Calculated properties

Calculations on SrAg5 [P6/mmm] with GGA-PBEsol yield an average volume per atom of 21 A^3/atom. Measurements on it find a volume of 21.29 Å³/atom (diffraction).
Calculations on Ca2MgSe3 [Immm] with PET-OMat-S (machine-learned potential) yield an average volume per atom of 25 A^3/atom.
Calculations on Cs3AcSb2O6 [P-3m1] with r²SCAN+rVV10 yield an average volume per atom of 24 A^3/atom.
With PET-MAD-S 1.6 (machine-learned potential), we obtain for RaSnCl₆ [#148] an average volume per atom of 28 A^3/atom.
Calculations on Ni₇Cu₂ [#162] (P = 8 GPa) with r2SCAN meta-GGA yield an average volume per atom of 10 A^3/atom.
Calculations on Sc₈Cu₂Ga [#12] with r2SCAN meta-GGA yield an average volume per atom of 21 A^3/atom.
Calculations on B₃N₂P [#44] with PET-MAD-S 1.6 (machine-learned potential) yield an average volume per atom of 8 A^3/atom.
With r²SCAN+rVV10, we obtain for Ag₈WSb₇S₈ [#8] an average volume per atom of 26 A^3/atom.
With r2SCAN meta-GGA, we obtain for U3Al2Si3 [I4cm] an average volume per atom of 21 A^3/atom.
Calculations on Pt₂SnO₆ [#12] with r²SCAN+rVV10 yield an average volume per atom of 12 A^3/atom.
With r²SCAN+rVV10, we obtain for Cs2In2Al [Immm] an average volume per atom of 37 A^3/atom.
Calculations on Gd₃Pt₂AuIn₃ [#189] with r2SCAN meta-GGA yield an average volume per atom of 22 A^3/atom.